Simulation summary

BaAg2SiTe3S (Cm) | r2SCAN+rVV10 | bulk modulus (K): 31.3 GPa
NaSi (C2/c) | DFT (r2SCAN) | bulk modulus (K): 18.0 GPa; vs measured: bulk modulus = 24 GPa (powder, Murnaghan equation of state)
CaBi2SnO8 (Cmmm) | DFT (r2SCAN) | bulk modulus (K): 141 GPa
ScZr4In (Cmmm) | DFT (r2SCAN) | bulk modulus (K): 83.4 GPa
LaPaN2Te (I4mm) | DFT (r2SCAN) | bulk modulus (K): 82.9 GPa
Ba7Br2Cl12 (P-6) | r2SCAN+rVV10 | bulk modulus (K): 34.8 GPa
FeAl2S4 (Fd-3m) | DFT (r2SCAN) | bulk modulus (K): 91.9 GPa
CaAg2GeS4 (I222) | DFT (r2SCAN) | bulk modulus (K): 38.2 GPa
La2Rh3PtAs4 (P-4m2) | DFT (r2SCAN) | bulk modulus (K): 140 GPa
SrCa(O2)2 (C2/m) | DFT (r2SCAN) | bulk modulus (K): 68.9 GPa
ZnMoO4 (C2/m) | DFT (r2SCAN) | bulk modulus (K): 104 GPa
Lu3Co (Pnma) | DFT (r2SCAN) | bulk modulus (K): 56.9 GPa
Ca4OCl6 (P63mc) | DFT (r2SCAN) | bulk modulus (K): 44.7 GPa
α-BaCu4S3 | DFT (r2SCAN) | bulk modulus (K): 49.8 GPa
BaAuSbSe3 (P21/m) | r2SCAN+rVV10 | bulk modulus (K): 37.2 GPa
trirutile Bi2MgO6 | DFT (r2SCAN) | bulk modulus (K): 139 GPa